Calculated properties

HSE run on kotulskite (PdTe) (P6_3/mmc, no. 194), uniaxially strained by +2.4% along [1-100] (remark: without LO-TO splitting) finished: highest Γ-point phonon frequency = 183 cm-1
r2SCAN+U run on SrLaMnO4 (Cmcm) (remark: has imaginary modes; without LO-TO splitting) finished: highest Γ-point phonon frequency = 654 cm-1
r2SCAN+D3(BJ) run on LuSnSbO6 (P312, no. 149) (remark: without LO-TO splitting) finished: highest Γ-point phonon frequency = 691 cm-1
r²SCAN run on CaMg6ZnO8 (P4/mmm, no. 123) (remark: without LO-TO splitting) finished: highest Γ-point phonon frequency = 643 cm-1
SevenNet-0 (machine-learned potential) run on MgSc2CAs (P4/mmm) (remark: without LO-TO splitting) finished: highest Γ-point phonon frequency = 526 cm-1
r2SCAN+U run on Cr2Ti2O7 (P-1) (remark: without LO-TO splitting) finished: highest Γ-point phonon frequency = 785 cm-1
r²SCAN run on Ga3Al2N3As2 (R3m, no. 160) (remark: without LO-TO splitting) finished: highest Γ-point phonon frequency = 715 cm-1
GGA-PBEsol run on Cd2ZnSeTe2 (C222, no. 21) (remark: without LO-TO splitting) finished: highest Γ-point phonon frequency = 195 cm-1
rVV10 run on 2H-WSe2 (P63/mmc) (remark: without LO-TO splitting) finished: highest Γ-point phonon frequency = 290 cm-1; vs experiment: highest zone-centre phonon = 310 cm⁻¹ (resonant Raman scattering)
GGA-PBEsol run on InGa3Al2As6 (Cm, no. 8) (remark: without LO-TO splitting) finished: highest Γ-point phonon frequency = 357 cm-1
r²SCAN run on Mg2GaSbN4 (Pmn21) (remark: without LO-TO splitting) finished: highest Γ-point phonon frequency = 710 cm-1
r2SCAN+rVV10 run on TiSeTe (C2/m), on the lattice of HfSeTe (remark: without LO-TO splitting) finished: highest Γ-point phonon frequency = 262 cm-1